| Element | Ionization potential (kJ/mol) |
|---|---|
| boron | 801 |
| carbon | 1086 |
| nitrogen | 1402 |
| oxygen | 1314 |